DFT results

Within optB86b-vdW, AlB2-type chromium diboride is found to have a density of states within about 0.4 eV of the Fermi level of 0.724 states/eV per atom, a spin polarisation near the Fermi level of 42.09 % and a largest spin moment on one atom of 1.197 μB. Experiment gives it an ordered moment of 0.5 μB (hexagonal C32 (AlB2-type), single crystal, for Cr, neutron scattering). BaPd2Sb2 [P4/nmm] was studied in r2SCAN, where its plasma frequency equals 3.98 eV, its rms Fermi velocity equals 5.19 ×10⁵ m/s, its resistivity times mean free path equals 18.1 ×10⁻¹⁶ Ω m², its lowest plasma frequency equals 1.69 eV, its highest plasma frequency equals 4.72 eV and its resistivity times mean free path along best axis equals 13.2 ×10⁻¹⁶ Ω m². Within r²SCAN+U, triclinic CoSn(SO4)2 [P-1] is found to have a field gradient Vzz (Co) of 8.61 ×10²¹ V/m², a field gradient's asymmetry (Co) of 0.74, a quadrupole coupling size (Co) of 87.5 MHz, a highest NQR line (Co) of 17.6 MHz, a field gradient Vzz (Sn) of -7.53 ×10²¹ V/m² and a field gradient's asymmetry (Sn) of 0.08. orthorhombic SrFe2PN [Cmcm] was studied in r2SCAN, where its net moment equals 0.00 μB per atom.